Calculated properties

| Formula | Symmetry | System | measured | Method | Remark | Result |
|---|---|---|---|---|---|---|
| Ni2SiO4 | Fd-3m | - | a = 8.043 Å (γ (spinel), 296 K, X-ray diffraction) | HSEsol | - | unit-cell edge length a 7.974 Å |
| wurtzite cadmium(II) oxide | - | starting from the wurtzite structure | CdO (Fm-3m): density = 8.15 g/cm³ (293 K, crystalline) | r²SCAN | - | unit-cell edge length a 3.665 Å; length of lattice vector c 5.663 Å; ρ_calc 6.473 g/cm3; mean NN distance 2.200 Å; shortest Cd nearest-neighbor distance 2.200 Å |
| Na2Rh | #225 | - | - | r²SCAN | - | unit-cell edge length a 6.906 Å; ρ_calc 3.002 g/cm3; mean NN distance 2.991 Å; distance from sodium to the closest atom in its first coordination shell 2.991 Å; maximum distance from Na to its first-shell neighbors 2.991 Å |
| Ra2SH2 | #139 | - | - | r²SCAN | - | unit-cell edge length a 4.205 Å; length of lattice vector c 14.26 Å; ρ_calc 6.405 g/cm3; mean NN distance 2.870 Å; average bond length from S to its 20 closest atoms 3.897 Å |
| ordered Mg0.5Cd0.5Te | #26 | - | - | r²SCAN | - | unit-cell edge length a 4.612 Å; b-axis lattice constant 7.953 Å; length of lattice vector c 7.532 Å; ρ_calc 4.711 g/cm3; mean NN distance 2.808 Å; average bond length from Mg to its 4 closest atoms 2.798 Å |
| Pt3ZrTeSe7 | #156 | - | - | r2SCAN+D3(BJ) | - | unit-cell edge length a 3.774 Å; length of lattice vector c 22.19 Å |
| Sc2Br2Cl | #12 | - | - | r2SCAN+D3(BJ) | - | unit-cell edge length a 16.20 Å; b-axis lattice constant 3.600 Å; length of lattice vector c 9.602 Å |
| Ta2Se | #129 | Na(Ta) center (13-fold site), 1 out of 16 | - | r2SCAN+rVV10 | - | unit-cell edge length a 3.385 Å; length of lattice vector c 10.01 Å; mean distance between the dopant and its 13 nearest neighbours 3.069 Å; relative change in volume per atom 1.257 % |
| Hf3ZrC2Sn2 | P3m1 | - | - | r²SCAN | - | unit-cell edge length a 3.344 Å; length of lattice vector c 14.46 Å; ρ_calc 10.53 g/cm3; mean NN distance 2.479 Å; shortest interatomic distance d_min 2.267 Å |
| ordered Hf0.5Zr0.5Se5 | #38 | (001) biaxial strain, ε = -2.4% | - | r2SCAN+D3(BJ) | - | unit-cell edge length a 12.04 Å; b-axis lattice constant 3.604 Å; length of lattice vector c 13.87 Å; ρ_calc 5.848 g/cm3; mean NN distance 2.532 Å; distance from hafnium to the closest atom in its first coordination shell 2.695 Å |
| BaZn2 | #74 | - | - | r²SCAN | - | unit-cell edge length a 5.051 Å; b-axis lattice constant 8.120 Å; length of lattice vector c 7.534 Å |
| MoBr4 (molybdenum tetrabromide) | #12 | uniaxial strain ε = -0.8% along [001] | - | r2SCAN+rVV10 | - | unit-cell edge length a 12.19 Å; b-axis lattice constant 6.930 Å; length of lattice vector c 8.538 Å; ρ_calc 5.094 g/cm3; mean NN distance 2.505 Å; distance from bromine to the closest atom in its first coordination shell 2.458 Å |
| InBr | Cmcm | - | a = 4.46, b = 12.39, c = 4.73 Å (diffraction, on the paper's own axes) | revPBE | it relaxed far from the starting structure | unit-cell edge length a 4.819 Å; b-axis lattice constant 18.876 Å; length of lattice vector c 4.826 Å |
| Cs2CdSn3Se8 | P212121 | - | a = 7.934, b = 12.734, c = 18.539 Å (293 K, diffraction, on the paper's own axes) | r2SCAN0 | - | unit-cell edge length a 8.028 Å; b-axis lattice constant 13.186 Å; length of lattice vector c 18.660 Å |
| BeP2 (beryllium diphosphide) | #92 | Li(Be) center, 1 out of 16 | - | r²SCAN | - | unit-cell edge length a 4.809 Å; length of lattice vector c 17.26 Å; mean distance between the dopant and its 4 nearest neighbours 2.380 Å; relative change in volume per atom 1.283 % |
| YPtSiGe | C2/m | - | - | r²SCAN | - | unit-cell edge length a 17.12 Å; b-axis lattice constant 4.127 Å; length of lattice vector c 8.520 Å; ρ_calc 8.490 g/cm3; mean NN distance 2.591 Å; β angle of the conventional unit cell 90.02 deg |